Simulation summary

Calculations on a random solid solution of SrGd1.25Y0.75O4 [Pnma] with r2SCAN yield a cell volume per atom of 14.9 A^3/atom.
Calculations on cubic Li2AgSb [F-43m] with r2SCAN+rVV10 yield a cell volume per atom of 17.8 A^3/atom. When Li2AgSb (F-43m) is measured, the volume is 17.83 Å³/atom (diffraction).
With PET-OMat-S (machine-learned potential), we obtain for hexagonal U2Mn [P6/mmm] a cell volume per atom of 16.5 A^3/atom.
Calculations on trigonal Ba3La2MoO9 [P-3m1] with r2SCAN yield a cell volume per atom of 17.3 A^3/atom.
With r2SCAN, we obtain for orthorhombic Ca6GeSi2 [Immm] a cell volume per atom of 28.3 A^3/atom.
Calculations on hexagonal Ag3ZnO2 [P63/mmc] with r2SCAN yield a cell volume per atom of 13.1 A^3/atom.
Calculations on triclinic C6H4ClNO2 [P1] (at 2 GPa) with rVV10 yield a cell volume per atom of 9.9 A^3/atom. When C6H4ClNO2 (P1) at ambient pressure is measured, the volume is 11.08 Å³/atom (90 K, diffraction).
With r2SCAN, we obtain for cubic Mn3Ga [Fm-3m] (remark: doubtful) a cell volume per atom of 14.6 A^3/atom.